We ran HSE06 on the (100) Ba2SrWO6 surface in I4/m, No. 87 (O termination above O and Ba2SrWO2, from the bulk band edges) and found that its valence band maximum below the vacuum level is 6.57 eV. When NbVP4 in Cm is calculated with Meep, on r²SCAN, the wire-grid extinction ratio (ER) at λ = 365 nm is 57.0 dB and the wire-grid transmittance T at λ = 365 nm is 56 %. We ran HSE06 on PtSeO3 in P21/m and found that its computed band gap E_g is 3.30 eV. We ran rVV10 on AuI in P-3m1, No. 164 and found that its lowest q = 0 optical phonon frequency ν_opt (minus sign if imaginary) is -45.26 cm^-1. We ran PET-OMat-S (machine-learned potential) on VFeF6 in R-3, No. 148 and found that its lowest q = 0 optical phonon frequency ν_opt (minus sign if imaginary) is 92.67 cm^-1. When F-43m CdTe(110) covered by I4_1/amd GdVO4(100) is calculated with r²SCAN+rVV10, the separation work is 0.59 J m⁻², the shortest interfacial contact distance is 2.30 Å and the interface dipole potential step ΔV is -0.05 eV. When VMnPtGa in F-43m, No. 216 is calculated with r2SCAN, the cell volume per atom is 14.4 Å^3/atom. When a (100) film of Rb2NiSb2 (~7 Å thick, indexed on the ordered crystal's axes, outermost Sb replaced by P) is calculated with PBEsol, the computed minimum direct band gap is 0.932 eV. We ran WC on Cu2Sb-type MnAlGe in P4/nmm (-1% uniaxial strain along [001]) and found that its density of states N(E) averaged over approximately E_F ± 0.2 eV is 0.494 states/eV per atom, its electron spin polarization in an energy window around E_F is -12.61 % and its largest single-site spin moment (m_max) is 2.007 μ_B. When unstrained MnAlGe (P4/nmm) is measured, the ordered moment is 1.4 μB (powder, for Mn, neutron diffraction). When Zr3MoMn8 in P1 is calculated with r2SCAN, the elastic constant C24 is 3.1 GPa, the elastic constant C25 is 0.3 GPa, the elastic constant C26 is -0.2 GPa, the elastic constant C34 is -1.4 GPa, the elastic constant C35 is -2.8 GPa and the elastic constant C36 is -2.4 GPa. We ran r²SCAN+rVV10 on Cu4Al4PSe6I in F-43m, No. 216 and found that its average surface energy γ_avg of the Wulff particle is 0.61 J m⁻², its surface area fraction of the dominant form on the equilibrium crystal shape is 91 %, its ECS flatness is 1, its elongation ratio of the Wulff shape is 1, its ECS sphericity is 0.93 and its formation energy ΔE_f for a 5 nm crystallite is -0.533 eV per atom. When MgPd3Sn in C2/c, No. 15 is calculated with r2SCAN, the colour parameter L* is 79, the a* value is 3, the CIE 1976 b* coordinate is 13 and the chroma (C*_ab) is 13. When NaMn3(CO3)4 in R32, No. 155 is calculated with r²SCAN+U, the d_NN(C–O) is 1.27 Å, the d_NN(Mn–O) is 2.06 Å and the d_NN(Na–O) is 2.45 Å. When Cs2BaMnBr6 in Fm-3m, No. 225 is calculated with HSE06, the computed band gap E_g is 5.03 eV. We ran LDA on H2CdF4 in C2/m, No. 12 (under 2.5 GPa pressure) and found that its cell volume per atom is 9.0 Å^3/atom. We ran HSE06 on the (010) Sc6GeS5 surface in C2/m, No. 12 (16.5 Å thin film) (remark: doubtful: it includes the strain energy of another functional's geometry) and found that its surface energy γ is 1.02 J m⁻².